Compound; Space group; Case; experiment; Functional; Remark; Result
θ-Al2O3; C2/m; N on O's site next to a vacancy of Al; -; PBE0; N_O–v_Al can rearrange into a lower defect; "(+/0) charge transition level above the VBM 2.84 eV; (0/2-) charge transition level above the VBM 3.06 eV"
TeSeO₄; Cc, #9; S substituting for O, 4a site at x = 0.5, y = 0.25, z = 0.82, growth conditions giving the lowest defect formation energy; -; r²SCAN with HSE06 band edges; further charges may be stable; defect formation energy E^f for a mid-gap Fermi level 3.52 eV
Sc2NiGe3; Cm; -; -; r2SCAN; -; "R(450 nm) 52 %; R(550 nm) 55 %; R(633 nm) 54 %; R(650 nm) 54 %"
RbNa2CrO4; I-42m; -; -; r²SCAN+U; -; "zz component of the Rb electric-field-gradient tensor in its principal axis system -1.95 ×10²¹ V/m²; EFG asymmetry (Rb) 0.00; size of the Rb NMR quadrupolar coupling CQ 6.29 MHz; highest Rb NQR frequency 3.14 MHz; zz component of the Na electric-field-gradient tensor in its principal axis system 1.94 ×10²¹ V/m²; EFG asymmetry (Na) 0.00"
MgNiRh2B; P4/mmm; -; -; r2SCAN; -; "interband part of Im ε(ω) at a photon energy of 0.5 eV 23; interband part of Im ε(ω) at a photon energy of 0.75 eV 24; interband part of Im ε(ω) at a photon energy of 1 eV 32; interband part of Im ε(ω) at a photon energy of 1.25 eV 36; interband part of Im ε(ω) at a photon energy of 1.5 eV 35; interband part of Im ε(ω) at a photon energy of 2 eV 25"
scandium zirconium nitride Sc₈ZrN₆; R3̄, #148; -; -; r2SCAN; -; "shear modulus μ 78 GPa; E 197 GPa"
yttrium scandium selenide YScSe₃; C2/m, #12; native Se interstitial, under the most favorable growth conditions for the defect; -; r²SCAN+rVV10 with HSE06 band edges; further charges may be stable; defect formation energy E^f for a mid-gap Fermi level 1.46 eV
InTaO₄ (indium orthotantalate); P1, #1; -; InTaO4 (P2/c): volume 11.98 Å³/atom (diffraction); PET-MAD-S 1.6+D3(BJ) (machine-learned potential); -; volume 12.0 A^3/atom